Computed values

- Ca2Pd3Ge [R-3m]: r2SCAN signed spin polarisation of the current (majority +, minority −) 0.00 %, lowest plasma frequency ωp along any direction 3.44 eV, plasma frequency maximized over polarization directions 5.33 eV, ρλ 21.0 10⁻¹⁶ Ω m², resistivity × electron MFP, best axis 13.9 10⁻¹⁶ Ω m², resistivity × electron MFP, worst axis 28.3 10⁻¹⁶ Ω m²
- Sr2ZnTe2F2 [P-4m2]: r2SCAN ΔE_hull 26 meV atom⁻¹, cohesive energy 4.16 eV per atom, mass per unit volume 5.27 g/cm^3, formation energy per atom including spin-orbit coupling -2.532 eV per atom
- L12 Pt3In, uniaxial strain ε = +1.5% along [111]: r2SCAN minimum optical phonon frequency ω_min at the Γ point (imaginary modes negative) 93.91 cm⁻¹
- Sc3Pt3Zn [Cmcm]: r2SCAN spectral width of the indefinite-permittivity range 0.00 eV, average interband ε₂ between 800 and 2500 nm 40
- BiSbSe3 [Pnma]: r2SCAN+rVV10 and r2SCAN average LO phonon energy 18 meV
- Sc6Ru5Si [Cmmm]: r2SCAN average Sc Bader charge 1.49 e, average Ru Bader charge -1.52 e, average Si Bader charge -1.32 e
- TaCu3 [P-6m2]: PBEsol θD from the mean sound velocity 264.4 K
- Y3GaO6 [Cmc2_1]: HSE06 calculated lowest direct bandgap 5.57 eV, calculated band gap including spin-orbit coupling 5.45 eV [measured: band gap = 5.49 eV (powder, UV-visible absorption)]
- Mn2FeGa [Imm2]: r2SCAN cohesive energy 3.61 eV per atom, mass per unit volume 7.51 g/cm^3
- MgGeAs2 [I-42d], electrons: HSE06 + spin-orbit coupling maximum S²σ/τ at 300 K 22 ×10¹⁰ W/(m K² s), maximum S²σ/τ at 600 K 62 ×10¹⁰ W/(m K² s), maximum S²σ/τ at 900 K 94 ×10¹⁰ W/(m K² s)
- defect chalcopyrite HgGa2S4: r2SCAN Fröhlich electron–LO-phonon coupling constant α for the conduction band 0.84, binding energy of the large electron polaron 22.8 meV, phonon-renormalised electron mass (Fröhlich polaron) 0.246 m_0, hole Fröhlich coupling constant α 1.69, large hole polaron binding energy 46.4 meV
- GaAl7O12 [R-3], positive charge carriers (holes): HSE06 + spin-orbit coupling maximum S²σ/τ at 300 K 14 ×10¹⁰ W/(m K² s), maximum S²σ/τ at 600 K 18 ×10¹⁰ W/(m K² s), maximum S²σ/τ at 900 K 19 ×10¹⁰ W/(m K² s)
- CaBiO3 [R3], at T = 300 K: r2SCAN frequency at 50% cumulative lattice thermal conductivity for 100 nm grains 54 cm⁻¹, frequency at 90% cumulative lattice thermal conductivity for 100 nm grains 186 cm⁻¹
- Sc3Cu2Al [P4/mmm], using the Ti3Cu2Al cell parameters: r2SCAN average DOS within approximately ±0.2 eV of the Fermi level 0.831 states/eV per atom, direction-averaged Drude plasma frequency 5.408 eV, ħω_p,ab 5.342 eV, c-axis unscreened plasma energy 5.538 eV, directionally averaged resistivity–mean free path product 8.507 10⁻¹⁶ Ω m², ab-plane ρ × λ 8.766 10⁻¹⁶ Ω m²
- La5Sn2Te2 [Cmce], 119Sn Mössbauer spectroscopy: r2SCAN+rVV10 Sn IS vs. CaSnO3 or SnO2 1.87 mm/s, Sn Mössbauer ΔEQ -1.09 mm/s, Sn-site Vzz 13.1 ×10²¹ V/m², Sn quadrupolar asymmetry parameter ηQ 0.22
- WMoSe2S2 [P-6m2]: r2SCAN ε_elec from r2SCAN 12.25
- C11H15N5S [P-1]: r2SCAN+rVV10 hole mass mh at 15° off the b-axis 3.1 m_0, effective mass of holes at 22° to the a-axis 5.3 m_0, hole effective mass at 6° from the c* axis 18 m_0
- CrPd5Au2 [I4/mmm]: r2SCAN modulus of elasticity in shear 51.9 GPa, E-modulus 141 GPa, Poisson's ratio 0.36, mass per unit volume 13.1 g/cm^3, modulus of hydrostatic compression 170 GPa, universal anisotropy index A^U 1.1
- MgAl2GeN4 [I-42m], at T = 600 K: r2SCAN lattice thermal conductivity along the a axis within a single 100 nm grain 23 W m-1 K-1, phonon thermal conductivity in the b direction inside one 100 nm grain 23 W m-1 K-1, lattice thermal conductivity along the c axis within a single 100 nm grain 21 W m-1 K-1
- chalcopyrite CuGaSe2 [I-42d], at T = 600 K: r2SCAN κ_lat (a axis) 3.5 W m-1 K-1, κL,b 3.5 W m-1 K-1, lattice thermal conductivity κl in the c direction 3.8 W m-1 K-1
- Ca5MgSe6 [C2/m], at 300 K: r2SCAN+rVV10 cutoff frequency for 50% of the phonon heat transport 60 cm⁻¹, cutoff frequency for 90% of the phonon heat transport 127 cm⁻¹
- La2MnNiSi4 [Amm2]: r2SCAN Ni 3d electron count per atom (filled states) 8.9, Ni 3d-band center vs. EF (occupied states) -1.98 eV, Si 3p electron count per atom (filled states) 2.9, Si 3p-band center vs. EF (occupied states) -3.42 eV
- Y2Na2S2TeSe [Amm2]: HSE06 electron band mass 0.40 m_0
- Ca7Sb3O2 [I4/mmm]: HSE06 enthalpy of formation -1.71 eV per atom